Compound & Space group & System & Theory & Remark & Result & expt. \\
\hline
cesium mercury lead selenide Cs2HgPbSe4 & I-4 & - & r2SCAN meta-GGA & without LO-TO splitting & highest-frequency Γ mode without LO–TO splitting 192 cm^-1 & - \\
1T-TiS2 & P-3m1 & - & r2SCAN+rVV10 & - & band gap pressure coefficient -56.5 meV/GPa; calculated band-gap deformation potential dE_g/d ln V 1.84 eV; calculated derivative of the smallest direct gap with respect to ln V 0.46 eV; bulk modulus (K) 32.5 GPa & bulk modulus 45.9 GPa \\
CaGeO3 & C2/c & - & r2SCAN meta-GGA & - & B_0 95 GPa & CaGeO3 (orthorhombic perovskite, Pnma): bulk modulus 194 GPa (single crystal, high-pressure single-crystal X-ray diffraction) \\
NpO2Br2 & I4/mmm & - & HSE06 hybrid DFT & - & calculated lowest direct bandgap 1.93 eV & - \\
Ti-Fe-Ru-Rh compound TiFeRuRh & F-43m & - & r2SCAN meta-GGA & - & L* (CIELAB colour) 81; colour parameter a* 3; CIELAB b* -3; C* 4 & - \\
double perovskite LiLa2NbO6 & - & ε_[001] = -0.5%, uniaxial & r2SCAN meta-GGA & - & energy relative to the unstrained structure 0.178 meV per atom; σ_uniaxial (tensile > 0) -0.761 GPa & - \\
takedaite (Ca3(BO3)2) & - & - & r2SCAN0 & - & calculated lowest direct bandgap 7.95 eV; density 3.16 g cm⁻³; E_compound − E_competing phases -56 meV per atom & density 3.1 g/cm³ \\
lithium mercury bismuth fluoride LiHgBiF6 & P3 & - & r2SCAN meta-GGA & without LO-TO splitting & highest-frequency Γ mode without LO–TO splitting 415 cm^-1 & - \\
Zr2N2S(0001) grown on Zn2SnO4(101) [spinel (111)] & - & - & r2SCAN+rVV10 with HSE06 band edges & - & VBO (Zr2N2S − Zn2SnO4) 1.97 eV; CBO (Zr2N2S − Zn2SnO4) 0.59 eV & - \\
Cs15Ca16NiI16Br32 & Cm & - & r2SCAN0 & - & formation energy from the elements -2.15 eV per atom & - \\
Ti-Ni-Rh compound Ti2NiRh5 & Pbam & - & r2SCAN meta-GGA & - & average interband ε₂ between 800 and 2500 nm 45 & - \\
strontium gallium nitride Sr3GaN3 & P6_3/m & Va_Ga center & r2SCAN with HSE06 band edges & further charges may be stable & (+3/+2) triple donor level above the valence band 0.91 eV; (+3/+2) triple donor level below the conduction band 0.51 eV & - \\
nickel palladium silicide NiPd3Si4 & P2_1/m & - & r2SCAN meta-GGA & - & Ni a-axis RMS displacement at 298 K 0.072 Å; root-mean-square displacement of nickel atoms along b at 298 K 0.084 Å; rms thermal displacement of Ni atoms parallel to c at 298 K 0.071 Å; Pd a-axis RMS displacement at 298 K 0.066 Å; root-mean-square displacement of palladium atoms along b at 298 K 0.084 Å; rms thermal displacement of Pd atoms parallel to c at 298 K 0.069 Å & - \\
SnPb3C2Ge2 & Pmm2 & -1.6% (001) biaxial strain & r2SCAN meta-GGA & - & softest optical mode frequency at q = 0 (negative if unstable) 28.43 cm^-1 & - \\
HfTiC & R-3m & 2 + 2 superlattice & r2SCAN meta-GGA & - & volume 15.0 Å^3/atom & - \\
francium lutetium fluoride FrLu3F10 & P3m1 & - & r2SCAN meta-GGA & - & volume 16.8 Å^3/atom & - \\
gallium selenide Ga2Se5 & C2/m & - & r2SCAN+rVV10 & - & valence band DOS mass 1.1 m₀; 300 K effective density of valence-band states N_V 2.8e+19 per cm³; E(VB) − E(VB−1) 0.35 eV & - \\
hafnium tantalum silicide Hf5TaSi4 & P4/m & - & r2SCAN meta-GGA & - & reflectivity (450 nm) 44 %; reflectivity (550 nm) 48 %; reflectivity (633 nm) 50 %; reflectivity (650 nm) 51 % & - \\
La3SbS6 & Cmc2_1 & Sb_S center, on the 8b lattice site at 0.16, 0.24, 0.78 & r2SCAN+rVV10 with HSE06 band edges & further charges may be stable & (+1/-1) transition level above the valence band 1.04 eV; (+1/-1) transition level below the conduction band 0.95 eV & - \\
tantalum germanide Ta5Ge & Cmmm & - & r2SCAN meta-GGA & - & ε_2 at 3 eV excluding the intraband (Drude) term 16; ε_2 at 5 eV excluding the intraband (Drude) term 16 & - \\
magnesium iridium cobalt carbide MgIr2CoC & P4/mmm & - & BLYP & doubtful & magnetization M 0.23 μ_B/atom & - \\
scandium hafnium oxide Sc3HfO & Pm-3m & - & GGA-PBEsol & - & density 6.20 g cm⁻³; E_compound − E_competing phases 120 meV per atom; electronic DOS g(E_F) 1.41 per eV per atom & - \\
Y-Ni compound YNi5 & P6/mmm & - & r2SCAN meta-GGA & metallic, and in good metals electrons carry most of the heat & ratio of bulk modulus to shear modulus 2.09; longitudinal speed of sound 5.80 km s⁻¹; v_t 3.13 km s⁻¹; mean acoustic wave velocity 3.50 km s⁻¹; Θ_D 440 K; κ_L,min 1.2 W m-1 K-1 & Debye temperature 449.8 K (Haucke compound, polycrystal, calorimetric, low-temperature calorimetry) \\
Ti-Nb-Ga compound TiNb6Ga & Amm2 & Zr_Ti center, 1-in-4 replacement & r2SCAN meta-GGA & - & lattice parameter a 3.384 Å; b 9.124 Å; unit cell dimension c 9.184 Å; average bond length at the dopant site (14 nearest neighbors) 3.074 Å; per-atom volume change ΔV/V_0 1.020 % & - \\
rhodium palladium arsenide RhPdAs & P-62m & (10-10) facet, 16.7 Å thick layer & r2SCAN+D3(BJ) & - & density of states within about 0.2 eV of the Fermi energy 0.324 states/eV per atom & - \\
Sr-Mg-Zn-In compound SrMg2Zn2In2 & R-3m & - & r2SCAN meta-GGA & - & ρλ along the worst axis 36.8 ×10⁻¹⁶ Ω m² & - \\
Co-Ga-Al compound CoGaAl2 & P6_3/mmc & - & r2SCAN meta-GGA & - & density 5.49 g cm⁻³; cohesion energy 3.98 eV per atom; electronic DOS g(E_F) 0.191 per eV per atom & - \\
Li7P3S11 & P-1 & - & r2SCAN shifted to the HSE06 gap & - & index of refraction at 589 nm along a principal axis tilted 31° from a 2.15; refractive index n at 43° from [010] (λ = 589 nm) 2.15; refractive index (589 nm, 12° from c) 2.19 & - \\
Hf3TiS8 & R-3m & - & BEEF-vdW & doubtful & directional harmonic mean hole mass ⟨1/m_h*⟩⁻¹ 0.361 m₀ & - \\
BaPbSn & Pnma & - & r2SCAN+rVV10 & - & shear modulus G 15 GPa; Young's modulus 38 GPa & - \\
BiSbS3 & Pnma & - & r2SCAN+rVV10 shifted to the HSE06 gap & - & calculated onset energy in excess of the band gap E_g 0.20 eV; threshold energy for direct absorption of 10 per micrometer 2.43 eV; direct absorption coefficient at 589 nm 1.3 per μm; limiting efficiency of a 0.5-micrometre-thick solar cell based on the direct absorption spectrum 19.9 % & - \\
I-42d ZnSnP2(100) on P-4m2 AlInAs2(001) [zincblende (100)], fit 3 & - & - & HSE06 hybrid DFT & not checked against measurements & VBO (ZnSnP2 − AlInAs2) -0.08 eV; CBO (ZnSnP2 − AlInAs2) 0.23 eV & - \\